DFT results

r²SCAN gives C54 Al$_2$Ru (remark: without LO-TO splitting) a top optical phonon of 476 cm-1. r2SCAN+D3(BJ) gives C28H18N2O2 in P21/c (at 3 GPa) (remark: without LO-TO splitting) a top optical phonon of 3523 cm-1. In the lab, C28H18N2O2 (P21/c) at ambient pressure shows a highest zone-centre phonon of 3376 cm⁻¹ (powder, infrared absorption in KBr). GGA-PBEsol gives Al$_2$Pt$_2$Ir in P$\bar{3}$m1 (under an applied pressure of 10 GPa) (remark: without LO-TO splitting) a top optical phonon of 391 cm-1. r2SCAN+rVV10 predicts that AlSr$_3$P$_3$ in Cmce (remark: without LO-TO splitting) has a top optical phonon of 419 cm-1. r²SCAN predicts that NiFeTi$_2$Sb$_2$ in R3m (remark: without LO-TO splitting) has a top optical phonon of 295 cm-1. GGA-PBEsol gives Bi$_2$ScHf$_3$As$_2$ in P3m1 (remark: without LO-TO splitting) a top optical phonon of 256 cm-1. PET-MAD-S 1.6 (machine-learned potential) predicts that YLa$_2$Al in I$\bar{4}$m2 (remark: without LO-TO splitting) has a top optical phonon of 214 cm-1. GGA-PBEsol gives Al$_2$Sr$_6$O in Fm$\bar{3}$m (remark: without LO-TO splitting) a top optical phonon of 266 cm-1. HISS gives Sr4IrAg3 in R-3m (remark: without LO-TO splitting) a top optical phonon of 135 cm-1. r²SCAN predicts that CuCdOS in P4/nmm (+1.5% (100) biaxial strain, out-of-plane dimension fixed) (remark: without LO-TO splitting) has a top optical phonon of 585 cm-1. r2SCAN+rVV10 gives CrMo$_2$S$_2$Se$_4$ in P3m1 (-1% (0001) biaxial strain) (remark: not the ground state; doubtful; without LO-TO splitting) a top optical phonon of 478 cm-1. LDA gives AgSeF$_6$ in Fm$\bar{3}$m (at the lattice parameters of AgTeF$_6$) (remark: without LO-TO splitting) a top optical phonon of 420 cm-1. r²SCAN gives bismuth indate in Pnma (remark: without LO-TO splitting) a top optical phonon of 566 cm-1. PET-OMat-S (machine-learned potential) gives Al$_2$In$_4$N$_3$Sb$_3$ in P3m1 (remark: without LO-TO splitting) a top optical phonon of 618 cm-1. r²SCAN gives TlLiCs$_2$Cl$_6$ in Fm$\bar{3}$m (remark: without LO-TO splitting) a top optical phonon of 264 cm-1. GGA-PBEsol gives B2 W$_{0.5}$Mo$_{0.5}$ (remark: without LO-TO splitting) a top optical phonon of 189 cm-1. r2SCANh predicts that yttrium titanium tantalate in P$\bar{3}$ (remark: without LO-TO splitting) has a top optical phonon of 776 cm-1. HSE predicts that PdSbAs in Pmn21 (+1.6% biaxial strain in the (001) plane) (remark: without LO-TO splitting) has a top optical phonon of 230 cm-1. GGA-PBEsol predicts that Ag2Cu3Al8 in Cmmm (remark: without LO-TO splitting) has a top optical phonon of 331 cm-1. HSE12s+SOC gives PbAgY in P6$_3$/mmc (remark: without LO-TO splitting) a top optical phonon of 177 cm-1. MACE-MPA-0 (machine-learned potential) predicts that CsCl-type cobalt monosilicide (remark: without LO-TO splitting) has a top optical phonon of 296 cm-1. Experimentally, CoSi (B20 cubic, P213) has a highest zone-centre phonon of 423.4 cm⁻¹ (single crystal, 40 K, inelastic neutron scattering). PET-OMAD-S (machine-learned potential) predicts that Mg3MoO6 in C2/m (remark: without LO-TO splitting) has a top optical phonon of 792 cm-1. r²SCAN predicts that CoHfSrAs$_2$ in I$\bar{4}$m2 (remark: without LO-TO splitting) has a top optical phonon of 234 cm-1. r²SCAN predicts that PdGd$_2$BaO$_5$ in P4/mbm (remark: without LO-TO splitting) has a top optical phonon of 697 cm-1. CHGNet 0.3.0 (machine-learned potential) predicts that MnZr$_3$O in Pm$\bar{3}$m (remark: without LO-TO splitting) has a top optical phonon of 486 cm-1. r²SCAN predicts that GaInLi$_2$Ag$_4$ in Cmmm (at the lattice parameters of Ag$_4$Zn$_2$InGa) (remark: without LO-TO splitting) has a top optical phonon of 349 cm-1. r2SCAN+rVV10 predicts that Mg3BiSb in P21/m (remark: without LO-TO splitting) has a top optical phonon of 299 cm-1. r²SCAN predicts that PdNi$_3$Si$_4$ in P2$_1$/m (remark: without LO-TO splitting) has a top optical phonon of 414 cm-1. rVV10 predicts that YZnPS in R-3m (remark: without LO-TO splitting) has a top optical phonon of 290 cm-1. PET-OMAD-S (machine-learned potential) predicts that ZnHg$_6$S$_2$Se$_5$ in R3m (remark: without LO-TO splitting) has a top optical phonon of 258 cm-1. r²SCAN gives Bi$_2$LaO$_4$F in P4/mmm (remark: has imaginary modes; without LO-TO splitting) a top optical phonon of 532 cm-1. GGA-PBEsol predicts that rubidium selenide in Fdd2 (remark: without LO-TO splitting) has a top optical phonon of 115 cm-1.